First-principles data

Compound  Symmetry  Method  Remark  Result  expt.
tetragonal ordered ZnTe<sub>0.5</sub>Se<sub>0.5</sub>  No. 122  r2SCAN meta-GGA  -  mean atomic volume 25.5 Å³/atom  -
4H-SiC channel with an a-Ta<sub>0.8</sub>Hf<sub>0.2</sub>O<sub>2.06</sub>N<sub>0.23</sub> dielectric  -  r2SCAN meta-GGA  a learned potential made the glass  density of the dielectric 7.377 g/cm^3; optical dielectric constant of the insulator 4.130  -
trigonal Rb<sub>3</sub>Ag<sub>2</sub>HgCl<sub>9</sub>  No. 164  r²SCAN+rVV10  -  λ at the reflectance dip 590 nm; R<sub>min</sub> at the reflectivity dip 1 %  -
alpha-N  No. 205  r²SCAN50  -  calculated minimum direct energy gap 13.59 eV  N2 (Pa-3): optical gap 8.5 eV (film, 6 K, VUV absorption)
Mg2NiRuAs2  Ibam  r2SCAN meta-GGA  -  λ at the reflectance dip 570 nm; R<sub>min</sub> at the reflectivity dip 32 %  -
Ti<sub>5</sub>Si<sub>4</sub> (001) [P4<sub>1</sub>2<sub>1</sub>2] grown on ErAuSn (100) [F-43m]  -  r²SCAN+rVV10  -  smallest cross-interface atomic separation 2.50 Å; interface dipole (ID) -0.459 eV  -
tetragonal Rh<sub>2</sub>CoAl<sub>3</sub>  No. 123  r²SCAN+rVV10  -  density of states within about 0.2 eV of the Fermi energy 0.227 states/eV per atom; spin polarisation near the Fermi level 42.03 %; largest atomic spin magnetic moment 0.672 μ_B  -
tetragonal BiCu<sub>3</sub>Se<sub>4</sub>  No. 121  r2SCAN meta-GGA  -  temperature coefficient of resistivity at 300 K 0.35 % per K; resistivity ρ at T = 77 K 13 uOhm cm; 8 nm wire resistivity at 300 K along the best of three axes 89 uOhm cm; electronic mean free path λ at T = 300 K weighted by contribution to the current 4.0 nm; Drude relaxation time at 300 K 11 fs; carrier thermal conductivity at 300 K according to the Wiedemann–Franz law 11 W/m-K  -